Simulation summary

## α-B$_2$O$_3$
r2SCAN+rVV10 results
density: 2.60 g/cm³
cohesive energy: 6.81 eV/atom
expt.: density 2.56 g/cm³ (B2O3-I (hexagonal)), cohesive energy 6.4718 eV per atom (hexagonal, 0 K)

## monoclinic I in No. 13, neutral hydrogen interstitial, 32-atom simulation cell
DD-RSH-CAM results
net spin moment of the cell: 1 μB
largest spin moment on one atom: 0.279 μB

## trigonal ScTiGeN in No. 164
HSE06 results
elastic constant C33: 308.1 GPa
elastic constant C44: 103.5 GPa
Poisson's ratio (Hill average): 0.238
longitudinal speed of sound in a polycrystal: 7.179 km/s
transverse speed of sound in a polycrystal: 4.210 km/s
elastic Debye temperature: 577.7 K

## Zr$_{3.75}$Ti$_{1.25}$Si$_3$ in No. 193, statistically disordered mixed crystal
r2SCAN results
mixing energy: 35.1 meV/atom
interaction parameter: 0.299 eV per shared site
density: 5.50 g/cm³
volume above Vegard's law: 0.6 %

## trigonal strontium zinc cobalt oxide Sr$_2$ZnCoO$_4$ in No. 152
HSE06 results
energy of formation: -2.12 eV/atom

## SrScSi4N7 in P63mc
r2SCAN results
strongest infrared line: 812 cm-1
strongest infrared line's intensity: 3943 km/mol
total infrared intensity: 17269 km/mol
highest polar longitudinal frequency: 1064 cm-1

## Ba2TbNbO6 in I4/m
r2SCAN results
remark: 4f levels left out
calculated band gap: 3.60 eV

## Ga2SbSe4 in P4/nnc, P on Se's site, in the growth that favours it most
r2SCAN+rVV10 with HSE06 band edges results
formation energy with Fermi level at valence band top (charge -1): 1.70 eV

## hexagonal Y$_2$O$_3$ in No. 164
LDA results
calculated band gap: 4.14 eV
expt.: Y2O3 (cubic bixbyite, Ia-3): optical gap 5.71 eV (powder, diffuse reflectance)

## rhombohedral In$_3$Al$_2$AsSb$_4$ in No. 160, (10$\bar{1}$0) biaxial strain, ε = -2%
SevenNet-0 (machine-learned potential) results
lowest optical phonon at the zone centre (negative if imaginary): 24.63 cm⁻¹

## tetragonal K$_5$Co$_2$S$_4$Br in No. 107
HSE06 results
net moment: 0.00 μB/atom

## monoclinic SrSn$_2$Cl$_6$·5H$_2$O in No. 15
r2SCAN+rVV10 results
rms displacement along one axis at 0 K (Sr): 0.047 Å
rms displacement along one axis at 0 K (Sn): 0.049 Å
rms displacement along one axis at 0 K (O): 0.077 Å
rms displacement along one axis at 0 K (H): 0.160 Å
rms displacement along one axis at 0 K (Cl): 0.067 Å

## AgIn6Ga2 in C2/m
r2SCAN results
unscreened plasma energy of free electrons: 7.12 eV
least unscreened plasma energy over polarisations: 5.67 eV
lowest plasmon: 11.27 eV
plasmonic quality −ε1/ε2 at 633 nm: 1.8
sunlight absorbed by an opaque piece: 14 %
daylight through a 10 nm film: 14 %

## monoclinic C$_{16}$H$_{28}$N$_2$O$_2$Zn in No. 5
HSE06+D3 results
calculated smallest direct gap: 3.959 eV

## hexagonal nickel germanide Ni$_2$Ge in No. 194, (10$\bar{1}$2) face, non-spin-polarized
r2SCAN results
work function: 4.83 eV

## cubic Sr$_3$Y$_2$Ge$_3$O$_{12}$ in No. 230
r2SCAN results
energy of formation: -2.90 eV/atom

## cubic ZnS(100)/GaP(100) stack, coincidence cell 2
r2SCAN+rVV10 results
shortest distance across: 2.31 Å

## Rb4AsBr in C2/c, monoclinic
r2SCAN+rVV10 results
volume: 45.3 Å³/atom

## YSbSe3 in P21/m, Sn on Sb's site
HSE06 results
transition level above valence band (+1/0): 0.15 eV
transition level below conduction band (+1/0): 1.19 eV
transition level above valence band (0/-1): 0.34 eV
transition level below conduction band (0/-1): 1.00 eV

## trigonal Si$_3$Ge$_2$Sn in No. 156, ε_[0001] = -0.8%, uniaxial
PBEsol results
volume: 22.9 Å³/atom

## bcc W(110)/SrGa$_4$O$_7$(001) stack
r2SCAN+rVV10 results
shortest distance across: 2.03 Å
interface dipole: 1.32 eV

## monoclinic barium molybdenum oxide BaMo$_3$O$_{10}$ in No. 14
r2SCAN results
energy above hull: 6 meV/atom
cohesive energy: 5.74 eV/atom
density: 5.00 g/cm³

## interface between Fe(110) and litharge-type PbO(001)
r2SCAN+rVV10 with HSE06 band edges results
electron barrier: 0.59 eV

## monoclinic zirconium tin selenide Zr$_3$Sn$_2$Se$_8$ in No. 12, zirconium antisite on the tin site
HSE06 results
remark: further charges may be stable
transition level above valence band (+2/+1): 0.90 eV
transition level below conduction band (+2/+1): 0.00 eV
transition level above valence band (+1/0): 0.90 eV
transition level below conduction band (+1/0): 0.00 eV